Calculated properties

CeO₂(111) with a NaHoS₂(0001) overlayer | r²SCAN+rVV10 | work of separation: 0.544 J/m² | shortest distance across: 2.62 Å | interface dipole: -1.61 eV
Ba4InIrO8 (Cmmm) | hybrid DFT (HSE06) | electronic permittivity: 4.42 | refractive index: 2.10 | birefringence: 0.020 | reflectance below the gap: 0.126 | electronic polarisability: 29.2 Å³ per formula unit
RbKAu2F8 (I-4) | DFT (r2SCAN) | electron effective mass: 9.50 electron masses
Fr₂PdPo₂ (Immm) | r²SCAN+rVV10 | field gradient Vzz (Fr): 18.2 ×10²¹ V/m² | field gradient's asymmetry (Fr): 0.59 | field gradient Vzz (Po): -70.4 ×10²¹ V/m² | field gradient's asymmetry (Po): 0.11
Ca3Al2Sb4 (C2/c) | r²SCAN+rVV10 | volume: 29 Å³ per atom
Ga-Al-Sn compound Ga₂AlSn (R3̄m) | DFT (r2SCAN) | absorption of a small sphere in water (400 to 700 nm): 4.9 μm²/μm³ | absorption of a small sphere in water (700 to 1350 nm): 1.1 μm²/μm³
barium iron tantalum oxide Ba₂FeTaO₆ (Fm3̄m), lattice parameters set to Ba₂AlTaO₆ values | MACE-MPA-0 (machine-learned potential) | lowest optical phonon at the zone centre (negative if imaginary): 130.6 cm⁻¹
barium strontium gallium oxide BaSrGa₄O₈ (Imm2) | DFT (r2SCAN) | energy above hull: 0.0 meV/atom | cohesive energy: 5.17 eV/atom | density: 5.11 g/cm³
SrAl₂Sb₂O₇ (R32), F replacing O, 3b site (0, 0, 0.5), under growth conditions most favorable to the defect | r²SCAN with HSE06 band edges (remark: further charges may be stable) | formation energy with Fermi level at valence band top (charge +1): -1.10 eV
cesium zinc arsenide CsZnAs (P6̄m2) | r²SCAN+rVV10 shifted to the HSE06 gap | refractive index at 589 nm (across c): 3.44 | refractive index at 589 nm (along c): 2.68
copper magnesium gallium sulfide CuMg₂GaS₄ (I4̄2m), H at an interstitial site | r²SCAN with HSE06 band edges | transition level above valence band (+1/0): 1.55 eV | transition level below conduction band (+1/0): 1.41 eV | transition level above valence band (0/-1): 1.59 eV | transition level below conduction band (0/-1): 1.37 eV
zinc manganese niobium oxide Zn₂MnNbO₆ (P1) | hybrid DFT (HSE06) | elastic Debye temperature: 549.6 K
BaNiCuAs2 (I-4m2) | DFT (r2SCAN) (remark: metallic, and in good metals electrons carry most of the heat) | bulk over shear modulus: 2.06 | longitudinal sound speed: 4.01 km/s | transverse sound speed: 2.18 km/s | mean sound speed: 2.43 km/s | Debye temperature: 265 K | minimum lattice thermal conductivity: 0.62 W/(m K)
MgTe (R-3) | hybrid DFT (HSE06) | calculated least direct gap: 3.37 eV | calculated band gap with spin-orbit coupling: 3.09 eV; vs experiment: MgTe (F-43m): band gap = 3.6 eV; MgTe (phase not stated): band gap = 3.49 eV
Mn-Cu-Au compound MnCu₆Au₅ (Immm) | DFT (r2SCAN) | volume: 14 Å³ per atom
Ca-Y-Sn compound CaYSn₂ (Amm2) | PET-OMAD-S (machine-learned potential) | lowest optical phonon at the zone centre (negative if imaginary): 60.87 cm⁻¹